perovskite-type cadmium metagermanate
functional: DFT-r2SCAN
Fröhlich electron–LO-phonon coupling constant α for the conduction band: 1.11
large electron polaron binding energy: 80.1 meV
Fröhlich αh: 3.15
Eb of the large hole polaron: 234.3 meV
⟨ħω_LO⟩: 71 meV
electronic dielectric constant used for the polaron calculation: 4.58

SbF3 (Imm2)
functional: HSE06+D3
calculated band gap: 6.6 eV
measured: SbF3 (Ama2): optical gap = 4.3 eV (UV-vis-NIR absorption edge)

La4Ac (Cmcm)
functional: r2SCAN+rVV10
ρ: 6.88 g/cc
decomposition energy (negative if stable): 7 meV atom⁻¹
cohesion energy: 4.15 eV/atom
DOS(EF): 1.54 per eV per atom

SrGa4 (Fmmm)
functional: PET-OMAD-S (machine-learned potential)
single-crystal elastic constant C44: 13.17 GPa
ν_VRH: 0.364
longitudinal sound speed in the polycrystalline material: 3.495 km s⁻¹
shear sound speed (polycrystalline): 1.614 km s⁻¹
Debye temperature (elastic): 197.7 K

BaAuSF (P4/nmm)
functional: DFT-PBEsol
lowest optical phonon frequency at Γ (imaginary shown as negative): -112.7 cm-1

Cu14ZnB22O33 (Cm), wavelength: 633, thickness: 10
functional: DFT-r2SCAN
minimum ħω_p over polarizations: 0.00 eV
intermediate principal plasma energy normalized to the largest: 0.99
photon-energy span of the optically clear window above the lowest-lying plasmon mode: 0.00 eV
optical reflectivity at a wavelength of 633 nm: 42 %
localized surface plasmon resonance quality factor −ε1/ε2 at 633 nm: 0.32
CIELAB lightness: 68

As2Se6S6 (R32)
functional: r2SCAN+rVV10
volume per atom: 28 A^3/atom

Sc2AlN3 (I4/mmm)
functional: DFT-PBEsol
formation energy: -1.7 eV/atom

NaMnPO4·H2O (Pmn2_1)
functional: r2SCAN+U+rVV10
maximum on-site magnetic moment: 4.19 μB
magnetization: 0.00 T
E(lowest non-FM order) − E(FM): -8 meV per magnetic atom

NaRa2Pt2 (R-3m)
functional: DFT-r2SCAN
volume per atom: 39 A^3/atom

brownmillerite Sr2CoGaO5 (Ima2)
functional: DFT-r2SCAN
remark: the magnetic order is undecided
maximum on-site magnetic moment: 2.46 μB
magnetization: 0.00 T
absolute DOS spin polarization at EF: 0.0 %
E(lowest non-FM order) − E(FM): -3 meV per magnetic atom

Li2Mg2In (R3m), NSP calculation
functional: DFT-r2SCAN
ρ: 3.00 g/cc
DOS(EF): 0.249 per eV per atom

Zn3Ga2 (R-3m)
functional: DFT-PBEsol
lowest optical phonon frequency at Γ (imaginary shown as negative): 55.36 cm-1

Ba2SmInTe5 (Cmc2_1)
functional: r2SCAN+rVV10
formation energy: -1.6 eV/atom

MnRuOs (Amm2)
functional: DFT-PBE
volume per atom: 13 A^3/atom

TiPdGe (Pnma)
functional: DFT-r2SCAN
remark: only rough, in a semimetal
intermediate principal plasma energy normalized to the largest: 0.91

MgHF (Cmmm)
functional: HSE06, of the electrons alone, at long wavelengths
optical birefringence: 0.091
RI: 1.572

C15 lanthanum dialuminide
functional: DFT-r2SCAN
density of states within about 0.2 eV of the Fermi energy: 0.582 states/eV per atom

titanium orthosilicate (F-43m)
functional: LAK
lowest optical phonon frequency at Γ (imaginary shown as negative): -29.52 cm-1

NaScS2 (R-3m)
functional: PET-OMAD-S (machine-learned potential)
volume per atom: 20 A^3/atom

Li2NiAlO4 (Imma)
functional: r2SCAN+U
ρ: 4.20 g/cc
DOS(EF): 0.259 per eV per atom

Tl3TmU3O12 (R-3m)
functional: DFT-r2SCAN
formation energy: -2.8 eV/atom

CoCuGe2 (Pmn21), (100) surface, 8.7 Å film
functional: vdW-DF2
density of states within about 0.2 eV of the Fermi energy: 0.619 states/eV per atom

NaMgP (P-62m)
functional: DFT-r2SCAN
calculated smallest valence-to-conduction band separation at the same k-point: 0.77 eV

rock-salt zirconium(IV) carbide
functional: DFT-PBEsol
ν_VRH: 0.210
longitudinal sound speed in the polycrystalline material: 8.300 km s⁻¹
shear sound speed (polycrystalline): 5.027 km s⁻¹
Debye temperature (elastic): 708.2 K
measured: Poisson's ratio = 0.19 (298 K), longitudinal speed of sound = 8.24 km/s (298 K), Debye temperature = 690 K (NaCl type, from elastic constants)

RhPt (P4/mmm)
functional: rev-vdW-DF2
density of states within about 0.4 eV of the Fermi energy: 1.626 states/eV per atom
alloy formation energy referenced to the Fm-3m phases of platinum and rhodium: -23.05 meV atom⁻¹

Ge2Si (I4_1/amd), (001) in-plane biaxial strain of +2%
functional: HSE06@PBE
remark: doubtful: a single step from semilocal orbitals may not be sound here
calculated min. direct gap: 0.566 eV

Gd5Mn2O12 (C2/m)
functional: DFT-PBE
decomposition energy (negative if stable): 0 meV atom⁻¹

TaIr3 (P63/mmc)
functional: DFT-r2SCAN
net magnetic moment μ: 0.0 μ_B/atom

NbOF3 (Cm)
functional: r2SCAN+rVV10
net magnetic moment μ: 0.0 μ_B/atom

RuOsTe4 (P2_1/c)
functional: DFT-r2SCAN
exothermicity of the O2 uptake reaction: 3.09 eV per molecule
first-step O2 uptake by mass: 12.0 %

InAlSb2 (P-4m2)
functional: DFT-PBEsol
calculated band gap: 0.5 eV